Computed values

Fe$_{5}$Co$_{2}$ (space group C2/m) | DFT-r2SCAN | logarithmic volume derivative of the magnetic moment 0.48 | hydrostatic bulk modulus 190 GPa
Y$_{3}$Fe$_{4}$B$_{4}$C$_{3}$ (space group I4/mmm) | DFT-r2SCAN | logarithmic volume derivative of the magnetic moment 1.52 | hydrostatic bulk modulus 130 GPa
Ni$_{12}$SnGe$_{3}$ (space group P4/mmm) | DFT-r2SCAN | logarithmic volume derivative of the magnetic moment 3.29 | hydrostatic bulk modulus 206 GPa
NbNiSi$_{2}$ (space group P4/nmm) | DFT-r2SCAN | logarithmic volume derivative of the magnetic moment 0.22 | hydrostatic bulk modulus 183 GPa
MnFe$_{2}$Zn (space group P4/mmm) | DFT-r2SCAN | logarithmic volume derivative of the magnetic moment 0.56 | hydrostatic bulk modulus 125 GPa
HfCoRhAl (space group F-43m) | DFT-r2SCAN | logarithmic volume derivative of the magnetic moment 1.28 | hydrostatic bulk modulus 182 GPa
Ti$_{2}$FeIr$_{2}$CuIn$_{2}$ (space group P-4m2) | DFT-r2SCAN | logarithmic volume derivative of the magnetic moment 1.36 | hydrostatic bulk modulus 175 GPa
NaTiVTe$_{4}$ (space group P1) | r2SCAN+rVV10 | logarithmic volume derivative of the magnetic moment 0.05 | hydrostatic bulk modulus 28.7 GPa
Mn$_{2}$Pd$_{3}$Cu$_{2}$ (space group C2/m) | DFT-r2SCAN | logarithmic volume derivative of the magnetic moment 0.38 | hydrostatic bulk modulus 148 GPa
CrMnRh$_{2}$ (space group P4/mmm) | DFT-r2SCAN | logarithmic volume derivative of the magnetic moment 1.01 | hydrostatic bulk modulus 171 GPa
TaCo$_{4}$Cu (space group F-43m) | DFT-r2SCAN | logarithmic volume derivative of the magnetic moment 1.36 | hydrostatic bulk modulus 203 GPa
MnPd$_{14}$Sb (space group P4/mmm) | DFT-r2SCAN | logarithmic volume derivative of the magnetic moment 0.25 | hydrostatic bulk modulus 174 GPa
Hf2TiIn3 (space group Cmmm) | DFT-r2SCAN | logarithmic volume derivative of the magnetic moment 2.83 | hydrostatic bulk modulus 102 GPa
La$_{2}$YNi$_{9}$ (space group R-3m) | DFT-r2SCAN | logarithmic volume derivative of the magnetic moment 3.59 | hydrostatic bulk modulus 126 GPa
NiInSe$_{2}$ (space group Cc) | DFT-r2SCAN | logarithmic volume derivative of the magnetic moment 0.43 | hydrostatic bulk modulus 58.3 GPa
Y$_{3}$Ir$_{2}$Pd (space group P4/mmm) | DFT-r2SCAN | logarithmic volume derivative of the magnetic moment 2.79 | hydrostatic bulk modulus 120 GPa
MnFe5Co6 (space group Immm) | DFT-r2SCAN | logarithmic volume derivative of the magnetic moment 0.33 | hydrostatic bulk modulus 198 GPa
TiTa4Nb4 (space group I4/mmm) | DFT-r2SCAN | logarithmic volume derivative of the magnetic moment 7.88 | hydrostatic bulk modulus 176 GPa
TiV$_{2}$Al$_{3}$ (space group Cmmm) | DFT-r2SCAN | logarithmic volume derivative of the magnetic moment 2.12 | hydrostatic bulk modulus 116 GPa
Zr$_{2}$NiIr$_{2}$CuAl$_{2}$ (space group P-4m2) | DFT-r2SCAN | logarithmic volume derivative of the magnetic moment 0.74 | hydrostatic bulk modulus 184 GPa
V$_{5}$Fe$_{6}$Zn (space group Immm) | DFT-r2SCAN | logarithmic volume derivative of the magnetic moment 1.78 | hydrostatic bulk modulus 127 GPa
La$_{2}$Fe$_{3}$CoSi$_{4}$ (space group P-4m2) | DFT-r2SCAN | logarithmic volume derivative of the magnetic moment 1.55 | hydrostatic bulk modulus 99.2 GPa
TaVFe$_{2}$ (space group P4/mmm) | DFT-r2SCAN | logarithmic volume derivative of the magnetic moment 3.22 | hydrostatic bulk modulus 142 GPa
ZrNb$_{3}$Mn$_{8}$ (space group Cm) | DFT-r2SCAN | logarithmic volume derivative of the magnetic moment 1.60 | hydrostatic bulk modulus 98.3 GPa
Co$_{5}$Ge$_{3}$ (space group C2/c) | DFT-r2SCAN | logarithmic volume derivative of the magnetic moment 2.90 | hydrostatic bulk modulus 150 GPa
cubic Laves phase GdAl$_{2}$ | DFT-r2SCAN | logarithmic volume derivative of the magnetic moment 0.09 | hydrostatic bulk modulus 81.5 GPa; vs experimental value: bulk modulus = 75.3 GPa
TiVGeC (space group P6$_{3}$mc) | DFT-r2SCAN | logarithmic volume derivative of the magnetic moment 3.30 | hydrostatic bulk modulus 178 GPa
Mo$_{4}$Fe$_{3}$ (space group P6/mmm) | DFT-r2SCAN | logarithmic volume derivative of the magnetic moment 1.78 | hydrostatic bulk modulus 213 GPa
Fe8Si2B3 (space group Pmmn) | DFT-r2SCAN | logarithmic volume derivative of the magnetic moment 1.01 | hydrostatic bulk modulus 203 GPa
Cr3IrN (space group Pm-3m) | DFT-r2SCAN | logarithmic volume derivative of the magnetic moment 1.81 | hydrostatic bulk modulus 197 GPa
Zr5PdZn4 (space group P4/mmm) | DFT-r2SCAN | logarithmic volume derivative of the magnetic moment 3.62 | hydrostatic bulk modulus 118 GPa
MnPd4Pt (space group P2/m) | DFT-r2SCAN | logarithmic volume derivative of the magnetic moment 0.34 | hydrostatic bulk modulus 181 GPa